Computed values

| Crystal | Symmetry | Case | lab value | Method | Remark | Result |
|---|---|---|---|---|---|---|
| HfNI (hafnium nitride iodide) | R-3m, no. 166 | at 300 K | - | r2SCAN+rVV10 | - | cubic force at classical thermal amplitudes (% of harmonic) 13; 100 × τ_4ph⁻¹/τ_total⁻¹ for heat-carrying modes 8; coherence contribution to lattice thermal conductivity in percent 1 |
| Ba3MoN3 | Cmcm, no. 63 | - | - | DFT-PBEsol | - | average volume per atom 21.7 Å³ per atom |
| RuTe2 | Pa-3 | at 300 K | - | DFT-r2SCAN | - | frequency at 50% cumulative lattice thermal conductivity for 100 nm grains 96 cm⁻¹; frequency at 90% cumulative lattice thermal conductivity for 100 nm grains 169 cm⁻¹ |
| BaMg3Zn | P6_3/mmc, no. 194 | - | - | DFT-r2SCAN | - | unscreened plasma energy of the conduction electrons 3.67 eV; minimum unscreened plasma energy over polarizations 3.50 eV; lowest plasmon excitation energy 9.61 eV; Q_LSP (−ε′/ε″) at 633 nm 0.40; solar absorptance of an opaque sample 36 %; daylight transmittance of a 10 nm film 26 % |
| W4AlGe | I422, no. 97 | on the lattice of Ta4AlGe | - | DFT-HSE06 | - | lowest ω_opt(Γ) (< 0 if imaginary) 57.28 cm⁻¹ |
| rhombohedral potassium metaniobate | - | - | - | DFT-HSE06 | - | calculated E_g^dir 4.62 eV |
| HfNbMn2 | P4/mmm | - | - | DFT-r2SCAN | - | CIELAB lightness L* 84; color coordinate a* -3; yellowness (b*) 1; CIELAB chroma 3 |
| Ta7WSi16 | I4/mmm | (110) surface | - | DFT-r2SCAN | - | specific surface energy 2.28 J/m² |
| ZrF4 | P-1 | - | - | DFT-r2SCAN | - | m_e* at 18° from [111] 1.6 m_0; electron m* at 18° relative to the a–b plane normal 1.9 m_0; conduction-band effective mass 20° off the bc-plane normal 3.2 m_0 |
| D022 hafnium trialuminide | - | - | - | PBEsol + spin-orbit coupling | - | electron–phonon coupling constant λ 0.20; Σλ_ν/λ for the three lowest phonon branches (ν = 1–3) 34 %; superconducting transition temperature 0.00 K; T_c^aniso 0.00 K; electronic heat capacity coefficient renormalised by electron-phonon coupling 3.5 mJ/(K² mol of formula units); spin-summed Fermi-level DOS 0.31 per eV per atom |
| NiPt2B | Pnma, no. 62 | - | - | DFT-r2SCAN | - | crystal density 15.97 g/cm3; formation energy with respect to competing phases 81 meV atom⁻¹; cohesive energy (E_coh) 5.72 eV/atom; DOS(E_F) 0.58 per eV per atom |
| MgCd2Se2S | Cmc2_1, no. 36 | Mg monovacancy | - | r2SCAN+rVV10 with HSE06 band edges | - | ZPL energy for electron capture by the -1 charge state 1.11 eV; Franck–Condon relaxation energy on electron trapping by the -1 charge state 0.47 eV; average phonon energy for electron capture in charge state -1 15 meV; Huang–Rhys factor (lower bound) for electron capture in the -1 charge state 30.6; classical electron capture barrier ΔE_b (initial charge -1) 0.21 eV; peak photon energy emitted if electron capture by the -1 charge state is radiative 0.64 eV |
| Sr2Cu3O4Br2 | I4/mmm, no. 139 | - | - | DFT-r2SCAN | - | F_vib including zero-point energy at 50 K 44 meV atom⁻¹; F_vib including zero-point energy at 100 K 40 meV atom⁻¹; F_vib including zero-point energy at 200 K 24 meV atom⁻¹; F_vib including zero-point energy at 298 K -3 meV atom⁻¹; F_vib including zero-point energy at 600 K -123 meV atom⁻¹; F_vib including zero-point energy at 1000 K -340 meV atom⁻¹ |
| ErAl3C3 | P6_3/mmc, no. 194 | - | - | DFT-r2SCAN | - | density of states effective mass for electrons 0.84 m_0; conduction-band effective DOS at 300 K 1.9e+19 cm⁻³; energy difference between the first and second conduction bands 0.17 eV; m_h 0.36 m_0; density of states effective mass of holes 0.54 m_0; effective DOS N_v (T = 300 K) 9.8e+18 cm⁻³ |
| TlGaCl5F | P1 | - | - | BLYP | - | ΔE_f -1.04 eV/atom |
| Tl4BrCl3 | Pmmm | - | - | r2SCAN+rVV10 | - | d_NN(Tl–Cl) 3.25 Å; d_NN(Tl–Br) 3.32 Å |
| SrZr4(PO4)6 | R-3 | Li on Sr's site, in the growth that favours it most | - | r2SCAN with HSE06 band edges | further charges may be stable | defect formation enthalpy with the Fermi energy at midgap -0.24 eV |
| Cs2RbNp3O12 | R-3m | - | - | r2SCAN shifted to the HSE06 gap + spin-orbit coupling | - | calculated absorption threshold measured from the band-gap energy 0.24 eV; direct absorption edge (α = 10 μm⁻¹) 3.13 eV; direct contribution to the absorption coefficient at 589 nm 0.00 per μm; ideal PCE at 0.5 μm absorber thickness (direct transitions only) 10.4 % |
| GeS2 | P42/nmc | - | GeS2 (amorphous): optical gap 3.15 eV | DFT-HSE06 | - | calculated E_g^dir 2.44 eV; calculated E_g (with SOC) 2.26 eV |
| Ge2Te3 | P-31m, no. 162 | - | - | r2SCAN+U+rVV10 | - | bulk modulus B_0 32 GPa |
| CuAlS2 (copper aluminium disulphide) | P4_2/m, no. 84 | - | CuAlS2 (I-42d): volume 18.38 Å³/atom (diffraction) | DFT-PBEsol | - | average volume per atom 22.5 Å³ per atom |
| Fr2NpI6 | Fm-3m, no. 225 | - | - | r2SCAN+rVV10 shifted to the HSE06 gap | - | RI (long-wavelength limit) 2.05; ε_∞ 4.20; n at 589 nm 2.23; direct absorption edge (α = 1 μm⁻¹) 2.24 eV; calculated absorption threshold measured from the band-gap energy 0.09 eV; direct absorption edge (α = 10 μm⁻¹) 2.85 eV |
| VRuRhGe | I-4m2, no. 119 | - | - | r2SCAN + spin-orbit coupling | - | spin magnetisation 0.11 T |
| In2Se2S | C2/m, no. 12 | - | - | r2SCAN+rVV10 | - | bulk modulus B_0 24 GPa |